Computed values

With r²SCAN with HSE06's shift, we obtain for Al0.46Ti0.24Mg0.15Si0.15O1.62 glass (remark: a learned potential made the glass) a calculated Eg (Tauc) of 4.448 eV and a real part of the refractive index at 633 nm of 1.824.
Calculations on NbMo3S6Se2 (Pm, #6) with rVV10 yield an electronic DOS in a window of about ±0.4 eV centered on the Fermi energy of 0.346 states/eV per atom.
Calculations on RbPbVCl6 (P312, #149) with r²SCAN+U+rVV10 yield a Nv at room temperature of 1.5e+20 cm⁻³, a valence-band separation Ev1 − Ev2 within the VBM spin channel of 0.26 eV and a splitting between the highest spin-up and highest spin-down valence states of 0.73 eV.
Calculations on K2AuPO4 (P21/m, #11) (300 K) with r2SCAN meta-GGA yield an a-axis κph within one 100 nm crystallite of 0.66 W m-1 K-1 and an intragrain lattice thermal conductivity along b for a grain size of 100 nm of 1.0 W m-1 K-1.
With r²SCAN+U, we obtain for TbCu(SO4)(OH)3 (Pnma) a paramagnetic Curie temperature θp with 4f moments omitted of 12 K.
With r2SCAN meta-GGA, we obtain for Sc6P4SeS (C2) an average P-site bond length (6 nearest neighbors) of 2.644 Å.
Calculations on CaPb3 (Pm-3m, #221) with r2SCAN meta-GGA yield a V/N of 29.7 Å3/atom. Experimentally, it has a volume of 29.25 Å³/atom (diffraction).
With r²SCAN+rVV10, we obtain for Hg3AsSe4Br (P63mc, #186) (remark: without LO-TO splitting) a highest Γ-point phonon frequency of 275 1/cm.